Computed values

SrLa2Ta2N6 (I4/mmm) / DFT-r2SCAN / average volume per atom 15 Å3/atom
Sc₂MnGa₆ intermetallic (Fm3̄m) / DFT-r2SCAN / max. atomic moment 2.69 μ_B / magnetization 0.18 T / magnitude of the spin polarisation P at the Fermi energy 3 % / E(lowest non-FM order) − E(FM) 95 meV per magnetic atom
AgInPCl (P3m1), +4.5% biaxial strain in the (10-10) plane, other dimensions held / DFT-PBE / strain energy per atom 24.22 meV atom⁻¹ / mean in-plane normal stress in the tension-positive convention 2.524 GPa
rock-salt HgTe (Fm-3m) / DFT-PBE / average volume per atom 29 Å3/atom; vs expt.: HgTe (F-43m): volume 34.01 Å³/atom (diffraction)
Sn₂SiS₄ (C2/c) / r²SCAN+rVV10 / net magnetization 0.0 μ_B/atom
VNi₂ intermetallic (Immm), in the unit cell of VPt₂ / DFT (LDA) / D(E) averaged from about 0.2 eV below to about 0.2 eV above EF 1.129 states/eV per atom / average Fermi velocity 2.775 10⁵ m/s
indium(III) nitride (F4̄3m) / DFT-PBEsol / Voigt-Reuss-Hill Poisson ratio ν_VRH 0.327 / vL (polycrystal) 5.458 km/s / polycrystalline shear wave velocity 2.767 km/s / ΘD (elastic) 370.2 K; vs expt.: InN (P63mc): Debye temperature 660 K (calorimetric, fit over narrow temperature range, heat capacity Debye fit)
cesium lithium gadolinium iodide (Cs₂LiGdI₆) (R3̄m) / DFT-PBE / calculated Eg^dir 1.39 eV
KAu₄In₄ intermetallic (I4/m) / r²SCAN+rVV10 / formation energy per atom -0.3 eV atom⁻¹
B2 CdCa / DFT (LDA) / D(E) averaged from about 0.2 eV below to about 0.2 eV above EF 0.617 states/eV per atom / average Fermi velocity 7.062 10⁵ m/s / G_Hill 22.73 GPa / Hill Young's modulus EH 57.68 GPa / elastic stiffness c11 56.59 GPa / elastic stiffness c12 34.03 GPa
rock-salt hafnium mononitride (Fm3̄m) / DFT-PBE / average volume per atom 12 Å3/atom; vs expt.: volume 11.53 Å³/atom (diffraction)
tantalum cobalt silicide (TaCoSi) (Pnma), ISPIN = 1 / DFT-r2SCAN / formation energy per atom -0.7 eV atom⁻¹
B2 titanium monoaluminide (Pm3̄m), in the unit cell of TiMo / DFT-PBEsol / calculated band gap Eg 0.0 eV; vs expt.: unstrained TiAl (phase not stated): band gap 0 eV (metallic, no gap)
zinc germanide (Zn₅Ge) (R32), +0.75% (0001) biaxial strain / DFT-PBE (remark: doubtful) / D(E) averaged from about 0.2 eV below to about 0.2 eV above EF 0.234 states/eV per atom / strain energy per atom 0.804 meV atom⁻¹
CuBe₂ intermetallic (Fd3̄m) / DFT-PBE / calculated band gap Eg 0.0 eV
strontium scandium germanide (SrScGe) (I4/mmm) / DFT-PBE / net magnetization 0.0 μ_B/atom
TiNiCsOF₅ (Imma) / r²SCAN+U / average volume per atom 15 Å3/atom
tantalum palladium selenide (Ta₂PdSe₆) (C2/m), 2D sheet, layer number N = 1 / PBE+D3(BJ) / energy of cleavage 0.5 J/m^2
PtCo intermetallic (R3̄m), in the unit cell of RuCo / DFT-PBE / D(E) averaged from about 0.4 eV below to about 0.4 eV above EF 1.359 states/eV per atom / maximum local spin moment 1.791 μ_B; vs expt.: unstrained PtCo (P4/mmm): ordered moment 1.7 μB (powder, for Co, neutron diffraction)
YAlN2 (P3m1) / DFT (LDA) / mh* (harmonic average over directions) 1.706 m_e
HfGeTe₂Se (P2₁/m), gap: G0W0, wavelength: 1064, thickness: 500 / r²SCAN+rVV10 with independent particles and G0W0's gap, where absorption reaches 1 per μm (remark: by direct transitions alone, 0.31 eV above the indirect gap) / photon energy at which the absorption coefficient reaches 1 μm⁻¹ 0.96 eV
potassium auride (Fm3̄m) / r²SCAN+rVV10 / net magnetization 0.0 μ_B/atom
CsCl-type MgLa / DFT-r2SCAN / average volume per atom 32 Å3/atom; vs expt.: volume 31.29 Å³/atom (diffraction)
Pt₆S₅Br₂ (Imm2) / HSE06+D3 / volumetric mass density 9.72 g/cm³ / energy relative to the most stable decomposition products 195 meV atom⁻¹
tungsten vanadium oxide (WVO₄) (Cmmm), ε_biax = +2% in the (001) plane, all other strains zero / DFT-PBEsol / calculated band gap Eg 0.0 eV
Al₃P₂Sb (I4̄m2) / DFT-PBE / calculated minimum direct band gap 1.205 eV
wurtzite gallium(III) nitride (P6₃mc), 4 GPa / GW (G0W0@PBE) / calculated band gap Eg 3.3 eV; vs expt.: GaN (wurtzite, P63mc) at ambient pressure: band gap 3.51 eV (2 K)
SnSiO₄ (P4̄2₁m) / HSE06@PBE / calculated minimum direct band gap 3.575 eV
molybdenum cobalt sulfide (Mo₂CoS₄) (C2/m) / DFT-r2SCAN / formation energy per atom -0.7 eV atom⁻¹
cadmium manganese telluride (Cd₂Mn₃Te₅) (Cm) / r²SCAN+rVV10 / average volume per atom 29 Å3/atom
sodium calcium oxide (Na₅CaO₂) (R3̄m) / DFT-r2SCAN / volumetric mass density 1.59 g/cm³ / energy relative to the most stable decomposition products 108 meV atom⁻¹ / atomisation energy per atom 2.85 eV atom⁻¹ / DOS at EF 0.25 per eV per atom
rhodium triphosphide (Im3̄) / DFT-r2SCAN / net magnetization 0.0 μ_B/atom